Calculated properties

With DFT-r2SCAN, we obtain for orthorhombic Sr$_{2}$Pd$_{8}$P in Amm2 an interband ε2 (0.5 eV) of 55, an interband ε2 (0.75 eV) of 41, an interband ε2 (1 eV) of 37, an interband ε2 (1.25 eV) of 31, an interband ε2 (1.5 eV) of 26 and an interband ε2 (2 eV) of 20.
Calculations on trigonal CdO in P3m1 (calculated at 300 K) with DFT-r2SCAN yield a lattice thermal conductivity of 9.1 W/(m K), an isotopically pure lattice thermal conductivity of 9.4 W/(m K), a lattice thermal conductivity in 100 nm grains of 6.6 W/(m K), a lattice thermal diffusivity of 4.2 mm²/s, an isochoric heat capacity of 2.17 MJ/(m³ K) and a heat capacity weighted anharmonic linewidth percent of frequency of 1.2.
Calculations on magnesium germanium phosphide (110) deposited on silver gallium sulfide (110), lattice match 2 with r²SCAN+rVV10 (remark: this method missed its lab check) yield a valence offset (film less substrate) of 0.36 eV and a conduction offset (film less substrate) of 0.47 eV.
With r²SCAN with HSE06 band edges, we obtain for an Al-on-Si antisite in anorthite (CaAl$_{2}$Si$_{2}$O$_{8}$) in P-1 (Wyckoff 2i, x = 0.4, y = 0.76, z = 0.45, growth conditions giving the defect its lowest formation energy) a formation energy with Fermi level at valence band top (charge +1) of 2.88 eV, a formation energy with Fermi level at valence band top (charge 0) of 2.73 eV and a formation energy with Fermi level at valence band top (charge -1) of 4.16 eV.
With DFT-r2SCAN, we obtain for hexagonal Nb$_{2}$Co$_{3}$Zn in P6$_{3}$/mmc a magnetisation of 0.93 T and a spin polarisation at Fermi level of -16 %.
Calculations on AlGaN$_{2}$ (10-10) covered by beryllium with DFT-r2SCAN yield an interface energy of -0.45 J/m².
Calculations on C6H6AgClN4O4 in P-1 with DFT-HSE06 yield a calculated least direct gap of 4.86 eV and a calculated band gap with spin-orbit coupling of 4.73 eV.
Calculations on BiPtS in P213 with DFT-r2SCAN yield a shear modulus of 36 GPa and a Young's modulus of 97 GPa.
With DFT-HSE06, we obtain for Mg substituting for Na in rhombohedral NaSmSe$_{2}$ in R-3m (remark: 4f levels left out) a transition level above valence band (+1/0) of 2.50 eV and a transition level below conduction band (+1/0) of 0.04 eV.
Calculations on an In monovacancy in triclinic ZnIn$_{2}$Te$_{3}$Se in P1 (1a site at (0.48, 0.52, 1.0)) with DFT-HSE06 yield a transition level above valence band (+1/-1) of 0.57 eV, a transition level below conduction band (+1/-1) of 1.08 eV, a transition level above valence band (-1/-2) of 1.04 eV, a transition level below conduction band (-1/-2) of 0.61 eV, a transition level above valence band (-2/-3) of 1.37 eV and a transition level below conduction band (-2/-3) of 0.27 eV.
With r²SCAN+rVV10, we obtain for orthorhombic SrZnO$_{2}$ in Pnma a shear modulus of 55 GPa and a Young's modulus of 141 GPa.
Calculations on orthorhombic BaPdSn$_{2}$ in Cmcm with HSEsol yield a density of states within about 0.2 eV of the Fermi level of 0.409 states/eV per atom.
Calculations on BiMnIn2S6 in P-1 with DFT-r2SCAN yield an elastic constant (C45) of 1.6 GPa, an elastic constant (C46) of 2.4 GPa and an elastic constant (C56) of -1.4 GPa.
With r²SCAN+U, we obtain for monoclinic Fe$_{7}$Si$_{4}$O$_{16}$ in P2$_{1}$/c an electrons per atom (filled shells, Fe 3d) of 6.0, a band centre from the valence band top (filled shells, Fe 3d) of -4.35 eV, an electrons per atom (filled shells, Si 3p) of 0.9, a band centre from the valence band top (filled shells, Si 3p) of -6.06 eV, an electrons per atom (filled shells, O 2p) of 5.2 and a band centre from the valence band top (filled shells, O 2p) of -4.59 eV.
Calculations on hexagonal Ca$_{5}$Si$_{7}$ in P-62m with DFT-r2SCAN yield a states at the Fermi level of 0.25 per eV per atom.
With DFT-HSE06, we obtain for trigonal ZnMnSnF$_{6}$ in P-31c a sizes of the largest moments within atomic spheres (Mn) of 4.28 μB.
With DFT-PBEsol, we obtain for TlRbBi2S4 in C2 a lowest optical phonon at the zone centre (negative if imaginary) of 32.70 cm⁻¹.
Calculations on orthorhombic SmRu$_{2}$B$_{2}$ in Fddd with DFT-r2SCAN yield a mean Bader charge (Sm) of 1.66 e, a mean Bader charge (Ru) of -0.47 e and a mean Bader charge (B) of -0.35 e.
Calculations on B2NP in I-42d with DFT-PBEsol yield a hole mass (harmonic mean over directions) of 0.791 m_e, a shear modulus (Hill average) of 224.9 GPa, a Young's modulus (Hill average) of 515.5 GPa, an elastic constant C11 of 494.0 GPa and an elastic constant C12 of 116.5 GPa.
Calculations on Zr3Cu4Si4 in Immm with DFT-r2SCAN yield a field gradient Vzz (Cu) of -1.90 ×10²¹ V/m², a field gradient's asymmetry (Cu) of 0.63, a quadrupole coupling size (Cu) of 10.1 MHz and a highest NQR line (Cu) of 5.38 MHz.
With DFT-r2SCAN, we obtain for monoclinic Ba$_{7}$Pt$_{5}$ in C2/m a formation energy of -0.8 eV per atom.
With r²SCAN+rVV10, we obtain for SrP (10-10) on Mg$_{2}$NF (101) a work of separation of 1.24 J/m², a shortest distance across of 2.33 Å and an interface dipole of 0.230 eV.
With DFT-r2SCAN, we obtain for hexagonal Sc$_{5}$Ge$_{3}$ in P6$_{3}$/mcm an elastic constant (C11) of 211 GPa, an elastic constant (C12) of 52.2 GPa, an elastic constant (C13) of 36.5 GPa, an elastic constant (C33) of 155 GPa and an elastic constant (C44) of 67.8 GPa.
With DFT-r2SCAN, we obtain for orthorhombic HfNiRhAu in Pmmm a shear modulus of 95.1 GPa, a Young's modulus of 247 GPa, a Poisson ratio of 0.30, a density of 14.8 g/cm³, a hydrostatic bulk modulus of 206 GPa and a universal anisotropy index of 0.30.
Calculations on electrons in famatinite Cu$_{3}$SbS$_{4}$ with HSE06+SOC yield a highest power factor over relaxation time (300 K) of 6.1 ×10¹⁰ W/(m K² s), a highest power factor over relaxation time (600 K) of 16 ×10¹⁰ W/(m K² s) and a highest power factor over relaxation time (900 K) of 27 ×10¹⁰ W/(m K² s).
With r²SCAN+rVV10, we obtain for cubic ZrNi$_{4}$Cu in F-43m a volume of 12 Å³ per atom.
With r²SCAN+rVV10 with HSE06 band edges, we obtain for an In-on-Cu antisite in tetragonal CuIn$_{3}$P$_{2}$Te$_{2}$ in P-4m2 (growth conditions giving the lowest defect formation energy) (remark: further charges may be stable) a formation energy with Fermi level at valence band top (charge +2) of -0.04 eV, a formation energy with Fermi level at valence band top (charge +1) of 0.74 eV and a formation energy with Fermi level at valence band top (charge 0) of 1.53 eV.
Calculations on cubic Ra$_{2}$LuPuO$_{6}$ in Fm-3m with DFT-r2SCAN yield a volume of 16 Å³ per atom.
Calculations on tetragonal LaCu$_{4}$In$_{8}$ in I4/mmm with DFT-r2SCAN yield a resistivity times mean free path along worst axis of 16.0 ×10⁻¹⁶ Ω m².
Calculations on LaTe2 in P4/nmm with r²SCAN+SOC (remark: The undoped crystal's own electrons and holes change the coefficient by 10 μV/K or more up to 10²⁰ per cm³ at 300 K, up to 10²¹ at 600 K and up to 10²¹ at 900 K, and the second set's often at heavier doping and lower temperature too. Those values hang on the overlap, and on giving electrons and holes the same relaxation time. r2SCAN can close a real gap) yield a undoped Seebeck coefficient with scattering by density of states (600 K) of 12 μV/K and a undoped Seebeck coefficient with scattering by density of states (900 K) of 15 μV/K.
Measurements on CdP2 (P43212) find a band gap of 2.02 eV (single crystal, 293 K). With rVV10, we obtain for CdP2 in P-3m1 a calculated band gap of 0.0 eV.
With rev-vdW-DF2, we obtain for trigonal Hf$_{2}$ZrS$_{3}$Se$_{3}$ in P31m a calculated band gap of 0.7 eV.